PBEsol+SOC predicts that tetragonal PtS (platinum(II) sulfide) (space group No. 131) (pressurized to 6 GPa) has a theoretical E_g^dir of 0.478 eV. In the lab, PtS (tetragonal, B17, P42/mmc) at ambient pressure shows an optical gap of 0.8 eV (polycrystal). GGA-PBE predicts that tetragonal ordered Sc₀.₇₅Al₀.₂₅N (space group No. 139) (-0.5% (001) biaxial strain) has a theoretical E_g^dir of 0.325 eV. DFT-LDA predicts that InGaO₃ II(101̄0) surface (11.4 Å slab) has a theoretical E_g^dir of 1.292 eV. In the lab, bulk InGaO3 (β-Ga2O3 type, C2/m) shows a band gap of 3.3 eV (approximate). HSE06@PBE predicts that Ag2S (space group Pn-3m) has a theoretical E_g^dir of 2.759 eV. In the lab, Ag2S (P21/c) shows a band gap of 1.0 eV (300 K). PBE0 gives trigonal ordered In₀.₅Sc₀.₅N (space group No. 156) a theoretical E_g^dir of 3.181 eV. PBE+D3 predicts that Cd4ZnTe5 (space group Imm2) has a theoretical E_g^dir of 0.682 eV. Measurements on Cd4ZnTe5 (alloy, F-43m) find a band gap of 1.57 eV (300 K, optical transmission cut-on). GGA-PBE gives the (001) surface of rock-salt CsCl (space group Fm-3m) (6.9 Å film) a theoretical E_g^dir of 4.711 eV. In experiments on bulk CsCl (Pm-3m), the band gap is 8.3 eV. GGA-PBEsol gives TaNbO5 (space group C2/m) (at 6 GPa) a theoretical E_g^dir of 2.229 eV. SCAN gives zinc-blende cadmium sulphide a theoretical E_g^dir of 1.459 eV. Experiment gives it a band gap of 2.42 eV (sphalerite, 298 K). PBE0@PBE gives rhombohedral double perovskite Ba₂BiTaO₆ (+1% (0001) biaxial strain) a theoretical E_g^dir of 4.434 eV. Experiment gives Ba2BiTaO6 (R-3) a band gap of 3.2 eV (film, 40 nm, optical absorption). DFT-LDA predicts that a 2D form of ordered In₀.₅Ga₀.₅S₀.₅Te₀.₅ (2L, θ = 180°, S atop Ga) has a theoretical E_g^dir of 0.902 eV. HSE06@PBE predicts that rhombohedral Bi₂O₃ (bismuth(III) oxide) (space group No. 167) has a theoretical E_g^dir of 3.632 eV. When Bi2O3 (β, tetragonal, P-421c) is measured, the band gap is 2.58 eV. MS2 predicts that trigonal Cu₂GaScO₄ (space group No. 164) has a theoretical E_g^dir of 1.924 eV. TASK predicts that trigonal AlBN₂ (space group No. 156) has a theoretical E_g^dir of 6.132 eV. HSE06@PBE gives fluorite-type strontium chloride (space group No. 225) (pressurized to 3 GPa) a theoretical E_g^dir of 6.788 eV. Experiment gives SrCl2 (Fm-3m) at ambient pressure a band gap of 7.5 eV (Cl K and L2). PBEsol+D3(BJ) gives a 2D form of ordered AlTe₀.₅Se₀.₅ (bilayer, parallel stacking, Se over Te) a theoretical E_g^dir of 1.688 eV. GW (G₀W₀@LDA) predicts that Li2O (space group Fm-3m) (at 3 GPa) has a theoretical E_g^dir of 8.515 eV. HSE predicts that NaCl-type strontium selenide (-2.4% (001) biaxial strain) has a theoretical E_g^dir of 3.541 eV. In the lab, unstrained SrSe (Fm-3m) shows a smallest direct gap of 4.47 eV (single crystal, optical spectra). HSE gives 4H-zinc sulphide (space group No. 186) a theoretical E_g^dir of 3.508 eV. When ZnS (P63mc) is measured, the band gap is 3.85 eV (4H). vdW-DF2 gives alpha-boron ((0001) in-plane biaxial strain of -3%, no out-of-plane cell relaxation) a theoretical E_g^dir of 1.476 eV. Experimentally, B (amorphous) has a smallest direct gap of 1.38 eV (film, from spectral dependence of imaginary permittivity, optical constants). GGA-PBEsol gives AlAs (aluminum arsenide) (-2% (111) biaxial strain) a theoretical E_g^dir of 1.972 eV. As measured, unstrained AlAs (F-43m) has a smallest direct gap of 3.0 eV (approximate). HSE03 predicts that cubic HfNiGe (space group No. 216) has a theoretical E_g^dir of 1.504 eV. HSE gives B2 lithium iodide a theoretical E_g^dir of 3.029 eV. When LiI (Fm-3m) is measured, the band gap is 5.9 eV. HSE06@PBE gives trigonal SrGaSiH (space group No. 156) (+3.6% (0001) biaxial strain) a theoretical E_g^dir of 0.983 eV. WC gives CdZn3Se4 (space group Cm) a theoretical E_g^dir of 1.065 eV. In the lab, CdZn3Se4 (alloy, F-43m) shows a band gap of 2.46 eV (film, 15 K, photoluminescence). optB88-vdW predicts that rhombohedral KLuF₄ (potassium lutetium tetrafluoride) (space group No. 166) has a theoretical E_g^dir of 6.569 eV. r²SCAN predicts that zinc-blende GaAs (space group F-43m) (+1.2% uniaxial strain along [110]) has a theoretical E_g^dir of 0.839 eV. When unstrained GaAs (F-43m) is measured, the band gap is 1.43 eV (bulk). WC predicts that InAl2PAs2 (space group P3m1) (-0.75% uniaxial strain along [1-100]) has a theoretical E_g^dir of 0.854 eV. revPBE gives rhombohedral ordered Ga₀.₅In₀.₅N (space group No. 166) a theoretical E_g^dir of 0.535 eV. In experiments on Ga0.5In0.5N (alloy, wurtzite, P63mc), the band gap is 1.75 eV (film, 295 K, optical absorption). LAK gives CdTe (cadmium telluride) (pressurized to 4.5 GPa) a theoretical E_g^dir of 1.468 eV. Experimentally, CdTe (cubic, F-43m) at ambient pressure has a band gap of 1.44 eV (direct). HSE predicts that rhombohedral ordered Sn₀.₅Ge₀.₅S₀.₅Se₀.₅ (space group No. 160) (+3% (0001) biaxial strain) has a theoretical E_g^dir of 0.354 eV. PBEsol+D3 predicts that trigonal InAl₂Sb₃ (space group No. 156) has a theoretical E_g^dir of 0.487 eV.